DFT results

1. As2SSe2 in R-3m, +3% biaxial strain in the (0001) plane, other dimensions held: CHGNet 0.3.0+D3(BJ) (machine-learned potential) (remark: without LO-TO splitting) highest phonon wavenumber at q = 0 (without LO–TO splitting) 226 1/cm
2. MgTaVO2F8 in Cm: r2SCAN+D3(BJ) (remark: without LO-TO splitting) highest phonon wavenumber at q = 0 (without LO–TO splitting) 1126 1/cm
3. CaCTeO5 in Pbca: r2SCAN (remark: without LO-TO splitting) highest phonon wavenumber at q = 0 (without LO–TO splitting) 1559 1/cm
4. Pd(AsF6)2 in P-1: r2SCAN+rVV10 (remark: without LO-TO splitting) highest phonon wavenumber at q = 0 (without LO–TO splitting) 767 1/cm
5. Sc2ZnSnO6 in R3, uniaxial strain ε = -2% along [0001]: PBEsol (remark: without LO-TO splitting) highest phonon wavenumber at q = 0 (without LO–TO splitting) 636 1/cm
6. CaMo2O4 in I41/amd, +1.2% uniaxial strain along [100]: r2SCAN (remark: without LO-TO splitting) highest phonon wavenumber at q = 0 (without LO–TO splitting) 592 1/cm
7. inverse spinel MgGa2O4 in Imma: r2SCAN (remark: without LO-TO splitting) highest phonon wavenumber at q = 0 (without LO–TO splitting) 733 1/cm [observed: MgGa2O4 (alloy, Fd-3m): highest zone-centre phonon = 744 cm⁻¹ (Raman)]
8. Y(HF)(BF4)2F in P21/m: r2SCAN (remark: has imaginary modes; without LO-TO splitting) highest phonon wavenumber at q = 0 (without LO–TO splitting) 3282 1/cm
9. BeCd3S4 in P-43m, +1% biaxial strain in the (001) plane, other dimensions held: BLYP+D3(BJ) (remark: without LO-TO splitting) highest phonon wavenumber at q = 0 (without LO–TO splitting) 465 1/cm
10. Ni2SbAsO8 in Imm2: PBEsol (remark: without LO-TO splitting) highest phonon wavenumber at q = 0 (without LO–TO splitting) 770 1/cm
11. LiBa2ReN4 in P21/m: r2SCAN (remark: without LO-TO splitting) highest phonon wavenumber at q = 0 (without LO–TO splitting) 974 1/cm
12. AgCuMgSnTe4 in I-4, uniaxial strain ε = -1% along [001]: r2SCAN (remark: without LO-TO splitting) highest phonon wavenumber at q = 0 (without LO–TO splitting) 253 1/cm